compound & space group & case & experiment & method & result \\
\hline
NbVW2 & P2/m & - & - & GGA-PBE & lowest optical phonon at the zone centre (negative if imaginary) 138.6 cm⁻¹ \\
trigonal GaAlN₂ & P3m1 & - & - & GGA-PBEsol & lowest optical phonon at the zone centre (negative if imaginary) 116.1 cm⁻¹; mean lattice thermal conductivity at 300 K 134.6 W/(m K); lattice thermal conductivity across the c axis at 300 K 163.0 W/(m K); lattice thermal conductivity along the c axis at 300 K 77.86 W/(m K); mean lattice thermal conductivity at 300 K with a single isotope of each element 143.9 W/(m K) \\
trigonal InAuAgSn & P3m1 & - & - & PET-MAD-S 1.6 (machine-learned potential) & lowest optical phonon at the zone centre (negative if imaginary) 66.65 cm⁻¹ \\
strontiofluorite (strontium difluoride) & - & -1.6% biaxial strain in the (001) plane & unstrained SrF2 (Fm-3m): thermal conductivity 8.5 W/(m K) (single crystal), thermal conductivity 9.035 W/(m K) (300 K); unstrained SrF2 (cubic, Fm-3m): thermal conductivity 8.3 W/(m K) (single crystal, 300 K) & GGA-PBEsol & lowest optical phonon at the zone centre (negative if imaginary) 227.0 cm⁻¹; mean lattice thermal conductivity at 300 K 10.82 W/(m K); lattice thermal conductivity across the c axis at 300 K 10.90 W/(m K); lattice thermal conductivity along the c axis at 300 K 10.68 W/(m K); mean lattice thermal conductivity at 300 K with a single isotope of each element 10.84 W/(m K) \\
layered lithium cobaltate & - & +0.75% biaxial strain in the (0001) plane & unstrained LiCoO2 (R-3m): thermal conductivity 4 W/(m K) (polycrystal, 280 K, steady-state) & GGA-PBEsol & lowest optical phonon at the zone centre (negative if imaginary) 240.5 cm⁻¹; mean lattice thermal conductivity at 300 K 26.17 W/(m K); lattice thermal conductivity across the c axis at 300 K 35.59 W/(m K); lattice thermal conductivity along the c axis at 300 K 7.344 W/(m K); mean lattice thermal conductivity at 300 K with a single isotope of each element 26.64 W/(m K) \\
β-Sn & I41/amd & at 3 GPa & - & r²SCAN & lowest optical phonon at the zone centre (negative if imaginary) 50.47 cm⁻¹ \\
matlockite-type CaFCl & - & - & - & GGA-PBEsol & lowest optical phonon at the zone centre (negative if imaginary) 139.9 cm⁻¹; mean lattice thermal conductivity at 300 K 3.251 W/(m K); lattice thermal conductivity across the c axis at 300 K 3.911 W/(m K); lattice thermal conductivity along the c axis at 300 K 1.930 W/(m K); mean lattice thermal conductivity at 300 K with a single isotope of each element 3.284 W/(m K) \\
trigonal Au₄In₂Pd₃Sb₃ & P3m1 & - & - & MACE-MPA-0 (machine-learned potential) & lowest optical phonon at the zone centre (negative if imaginary) 11.60 cm⁻¹ \\